Computed values

- Ag2Ti [No. 191]: PET-OMAD-S (machine-learned potential) cell volume per atom 17 Å3/atom
- GaAuTi [No. 71]: r2SCAN cell volume per atom 16 Å3/atom
- Co7Fe [No. 65]: r2SCAN cell volume per atom 11 Å3/atom
- C20H14S2 [No. 14], external pressure of 1 GPa: HSE06+D3 cell volume per atom 9 Å3/atom [expt.: C20H14S2 (P21/c) at ambient pressure: volume = 10.11 Å³/atom (93 K, diffraction)]
- SnCdPb2Te4 [No. 160], -1% [0001] uniaxial strain: HSE06 cell volume per atom 32 Å3/atom
- In3Mg3Y2 [No. 47]: r2SCAN cell volume per atom 24 Å3/atom
- La(CO3)F [P-62m]: r2SCAN+rVV10 cell volume per atom 12 Å3/atom
- In2KTlO2 [No. 8]: PBEsol cell volume per atom 22 Å3/atom